Simulation summary

At the r2SCAN+U level, Ba2BiCoO6 in I4/mmm shows a cell volume per atom of 14.1 Å³ per atom.
According to r2SCAN meta-GGA, scandium oxide (Sc<sub>2</sub>O<sub>3</sub>) in #12 has a cell volume per atom of 12.1 Å³ per atom. When Sc2O3 (Ia-3) is measured, the volume is 11.92 Å³/atom (diffraction).
According to HSE06 hybrid DFT, sodium lithium manganese hydride (Na<sub>2</sub>LiMnH<sub>6</sub>) in #164 has a cell volume per atom of 11.4 Å³ per atom.
At the WC level, GeNNa in #186 shows a cell volume per atom of 14.4 Å³ per atom.
At the DFT (PBEsol) level, AgInCl4 in I-4 shows a cell volume per atom of 30.4 Å³ per atom.
At the HSE06 hybrid DFT level, CaLaSeTe in #99 (4/4 superlattice) shows a cell volume per atom of 30.3 Å³ per atom.
At the r2SCAN+rVV10 level, rubidium calcium bromide (RbCaBr<sub>3</sub>) in #62 shows a cell volume per atom of 34.1 Å³ per atom.
According to r2SCAN meta-GGA, Sc2Fe in P-1 has a cell volume per atom of 19.8 Å³ per atom.
According to r2SCAN+rVV10, C<sub>12</sub>H<sub>14</sub>CuO<sub>7</sub>P<sub>2</sub> in #15 has a cell volume per atom of 9.5 Å³ per atom.
At the MS-PBEl level, intermetallic V<sub>2</sub>Al in #139 shows a cell volume per atom of 14.2 Å³ per atom.
According to r2SCAN+D3(BJ), Cl<sub>4</sub>Si in #217 (under 1.5 GPa) has a cell volume per atom of 27.9 Å³ per atom.
According to r2SCAN meta-GGA, Ga<sub>2</sub>S<sub>2</sub>Te in #9 has a cell volume per atom of 25.1 Å³ per atom.
At the PET-OMat-S (machine-learned potential) level, indium bismuth telluride (InBiTe) in #62 (remark: doubtful: it relaxed to a cell whose proportions differ from the given one's by over 8%) shows a cell volume per atom of 37.0 Å³ per atom.
At the r2SCAN meta-GGA level, barium rhodium arsenide (Ba<sub>3</sub>RhAs<sub>3</sub>) in #173 shows a cell volume per atom of 36.0 Å³ per atom.
At the PET-OMAD-S (machine-learned potential) level, BeMg<sub>3</sub>SeTe<sub>3</sub> in #25 shows a cell volume per atom of 28.5 Å³ per atom.
At the r2SCAN meta-GGA level, AlBW MAB phase shows a cell volume per atom of 11.5 Å³ per atom.
At the r2SCAN+D3(BJ) level, C6H11Cl3O2 in P21/c (at 4 GPa) shows a cell volume per atom of 8.4 Å³ per atom. Experiment gives C6H11Cl3O2 (P21/c) at ambient pressure a volume of 10.42 Å³/atom (223 K, diffraction).
At the r2SCAN meta-GGA level, ordered Mg<sub>0.75</sub>Zn<sub>0.25</sub>S in #121 shows a cell volume per atom of 21.8 Å³ per atom.
According to DFT (PBEsol), intermetallic HfRh<sub>6</sub>Ga in #123 has a cell volume per atom of 14.2 Å³ per atom.
According to HSE06 hybrid DFT, Ca<sub>2</sub>GaIrRuSi in #25 has a cell volume per atom of 20.8 Å³ per atom.
According to r2SCAN meta-GGA, BaRh3Zn2 in P6/mmm has a cell volume per atom of 18.1 Å³ per atom.
According to r2SCAN meta-GGA, potassium praseodymium samarium oxide (K<sub>3</sub>Pr<sub>2</sub>SmO<sub>6</sub>) in #12 has a cell volume per atom of 17.8 Å³ per atom.
At the r2SCAN+rVV10 level, BaMgIr in P4/nmm shows a cell volume per atom of 24.8 Å³ per atom.
At the r2SCAN meta-GGA level, intermetallic ZrTi<sub>2</sub>Ag in #123 shows a cell volume per atom of 18.8 Å³ per atom.